compound  symmetry  case  method  remark  result  lab value
TaPt2  Cmcm  -  r2SCAN  -  energy of formation -0.82 eV per atom  -
Ti2VCN2  I4/mmm  -  PBEsol  -  bulk modulus 303 GPa  -
Er(OH)2Cl  P2_1/m, no. 11  -  vdW-DF-cx  4f levels left out  calculated band gap of a free layer 4.28 eV  -
α-MoB2  P6/mmm  on the lattice of NbB2  PET-MAD-S 1.6 (machine-learned potential)  -  bulk modulus 161 GPa  MoB2 (P6/mmm): bulk modulus 317 GPa (powder, synchrotron XRD in a diamond anvil cell to 32.1 GPa)
hcp strontium  -  -  PBEsol  doubtful  resistivity from phonons at 300 K (in the basal plane) 27.61 μΩ cm; resistivity from phonons at 300 K (along c) 27.69 μΩ cm; electron-phonon coupling constant λ 0.220; electrons' mean free path at 300 K 17.30 nm  Sr (Fm-3m): resistivity 13.1 μΩ cm; Sr (fcc, Fm-3m): resistivity 13.5 μΩ cm (300 K)
Na2Ta5S12  P31m, no. 157  -  r2SCAN  -  density 5.17 g/cm³; cohesive energy 5.23 eV/atom; states at Fermi level 0.50 per eV per atom  -
Li3Ga2  R-3m  -  PBEsol  -  density 3.635 g/cm³; mean distance to the nearest neighbour 2.638 Å; lattice constant a 4.306 Å; lattice constant c 13.68 Å; mean distance from the Ga site to its 14 nearest neighbours 2.840 Å  a = 4.367, c = 13.896 Å (diffraction)
ordered W0.5Mo0.5Se2  Pmma, no. 51  sheet, 1 layer  MACE-MPA-0+D3(BJ) (machine-learned potential)  -  cleavage energy 0.49 J/m²  -
Er2AlSi2  Immm  -  r2SCAN  4f moments left out  net moment 0.00 μB per atom  -
TaW3B4  Pmm2, no. 25  -  PBEsol  -  rise of the phonon-limited resistivity with temperature at 300 K 0.41 % per K  -
V  Im-3m  -  LDA  -  bulk modulus 207 GPa  bulk modulus 161.9 GPa (isothermal)
cubic BAs  F-43m  +3.6% uniaxial strain along [111]  HSE06@PBE  -  calculated band gap 1.72 eV  unstrained BAs (zincblende, F-43m): band gap 1.82 eV
Sr2Cu3O5  Immm, no. 71  -  vdW-DF-cx  -  net moment 0.00 μB per atom  -
Hf2CoRhAs2  R3m, no. 160  -  r2SCAN  -  calculated least direct gap 1.15 eV  -
NaSrU2N5  P4/mmm, no. 123  -  r2SCAN  -  energy of formation -1.13 eV per atom  -
spinel Y2CdS4  Fd-3m  -  r2SCAN  -  hole mass in the heaviest direction 1.09 mₑ; holes' distance to the next band at their edge 0.00 eV; least vertical distance from the electrons' band to the next, near its edge 1.10 eV; holes' least distance to the next band, among the states near their edge 0.00 eV; distance from the electrons' edge to the other spin's 0.00 eV; distance from the holes' edge to the other spin's 0.00 eV  -